First-principles data

In experiments on Si3N4 (cubic spinel, Fd-3m), the band gap is 4.8 eV (powder, soft X-ray absorption and emission spectroscopy). beta-Si3N4 in P63/m, No. 176 was studied in GW (G₀W₀@r2SCAN), where its computed Eg (direct) equals 6.98 eV, its QP weight at the VBM equals 0.81 and its CBM quasiparticle weight Z equals 0.85.